First-principles data

1. Ca4Cl3FAt4 (space group I-42m): PET-MAD-S 1.6+D3(BJ) (machine-learned potential) (remark: doubtful: it relaxed to a cell whose proportions differ from the given one's by over 8%) wavenumber of the lowest-lying optical phonon at the Brillouin zone centre (negative if imaginary) -32.47 cm^-1
2. Co(SCN)2 (space group C2/m, no. 12): r2SCAN+rVV10 (remark: the magnetic order is undecided) highest magnetic moment on any atom 0.83 Bohr magnetons, saturation magnetic polarisation Js 0.00 T, energetic preference for ferromagnetism over the lowest-lying alternative ordering 0.0 meV per magnetic atom [measured: ordered moment 3.02 μB (for Co, 1.5 K, neutron powder diffraction)]
3. Mg2Ag9Zn (space group P4/mmm, no. 123): DFT-r2SCAN plasma energy 8.29 eV, Fermi-surface rms average of vF 12.9 ×10⁵ m/s, electrical resistivity times electron MFP 9.50 ×10⁻¹⁶ Ω m², smallest principal plasma frequency 8.24 eV, highest plasma frequency ωp in any direction 8.38 eV, ρλ product along the best axis 9.47 ×10⁻¹⁶ Ω m²
4. 4H-SnS2: DFT-r2SCAN no 2.726, n (E ∥ c) 2.257 [measured: SnS2 (P-3m1): refractive index 2.85 (in the basal plane), refractive index 2.16 (along c)]
5. W2Al5 (space group P4/mbm, no. 127), neutral vacant W site (VW), supercell of 42 atoms, under tungsten-rich conditions: DFT-PBEsol formation energy E_f 1.21 eV
6. CdZn2O3 (space group Cc, no. 9), negative charge carriers (e⁻): HSE06+SOC Seebeck coefficient (1e+18 cm⁻³ doping, 900 K) -442 μV/K, Seebeck coefficient (1e+19 cm⁻³ doping, 900 K) -250 μV/K, Seebeck coefficient (1e+20 cm⁻³ doping, 900 K) -95 μV/K
7. MnPd3 (space group Fm-3m, no. 225): DFT-r2SCAN calculated energy band gap 0.00 eV
8. Ba4O3 (space group P-43m, no. 215), Cl on the O site (ClO): r2SCAN+rVV10 with HSE06 band edges number of singly occupied orbitals in the 0 charge state 1, number of singly occupied orbitals in the -1 charge state 2
9. NaSrFeF6 (space group P2_12_12_1, no. 19): DFT-HSE06 calculated energy band gap 5.34 eV
10. Sr3Ga2As4 (space group C2/c, no. 15), (110) surface plane, terminated by a half layer of Sr, with As beneath, from the bulk band edges: r2SCAN+rVV10 valence band maximum below the vacuum level 3.05 eV
11. Sr2(CN2)BrCl (space group Cm, no. 8): DFT-r2SCAN calculated smallest direct band-gap energy Eg,dir 5.06 eV
12. orthorhombic RhGe: DFT-r2SCAN ρ (I ∥ a) at room temperature 110 uOhm cm, resistivity ρb at room temperature 21 uOhm cm, resistivity parallel to c at room temperature 62 uOhm cm [measured: RhGe (P213): resistivity 150 μΩ cm (300 K)]
13. SrTiO (space group Amm2, no. 38): DFT-r2SCAN net spin moment 0.02 Bohr magnetons per atom
14. In7P3AsSb3 (space group R3m, no. 160): DFT-r2SCAN formation energy from the elements -0.27 eV per atom
15. Ca3Am2Sb3O14 (space group C2/m, no. 12): DFT-r2SCAN saturation magnetic polarisation Js 0.44 T, P(EF) 100 %
16. Yb2Ni12P7 (space group P-6, no. 174): PBE0 net spin moment 0.00 Bohr magnetons per atom
17. ordered RhGe0.75Si0.25 (space group Pm, no. 6): DFT-r2SCAN Fermi-level density of states 0.46 per eV per atom
18. CsLaTe2 (space group R-3m, no. 166): DFT-PBEsol C13 18.73 GPa, C33 45.44 GPa, C44 17.43 GPa, Poisson's ratio (Hill) 0.272, longitudinal wave velocity of the polycrystalline aggregate 2.954 km s⁻¹, shear sound speed (polycrystalline) 1.654 km s⁻¹
19. C2/m TaSb2(20-1) on a Fm-3m Cu(111) substrate, coincidence cell 2: r2SCAN+rVV10 W_sep 2.17 J m⁻², shortest nearest-neighbor distance across the interface 2.47 Å, work function difference (film minus the substrate) 0.0351 eV
20. YNiSi3 (space group Cmmm), no spin: DFT-r2SCAN mass density 4.74 g/cm³, E_coh 5.26 eV per atom, total DOS at the Fermi energy 0.246 per eV per atom
21. K2NaPaTe4 (space group P2/m, no. 10): r2SCAN+rVV10 calculated smallest direct band-gap energy Eg,dir 1.10 eV, calculated band gap in the presence of spin-orbit coupling 0.69 eV
22. Ga8TeSe4S3 (space group P3m1, no. 156), at 1 GPa: HSE06+D3 volume per atom 23.6 Å³/atom
23. adamite (Zn2(AsO4)(OH)): DFT-r2SCAN As 4p electron count per atom (filled states) 1.2, occupied As 4p band centre relative to the VBM -5.18 eV, O 2p electron count per atom (filled states) 5.1, occupied O 2p band centre relative to the VBM -3.17 eV
24. Sr2CoRhO6 (space group C2/m, no. 12): r2SCAN+U worst-axis resistivity scaling figure of merit ρ0 × λ 47.9 ×10⁻¹⁶ Ω m², degree of spin polarization of the current -100 %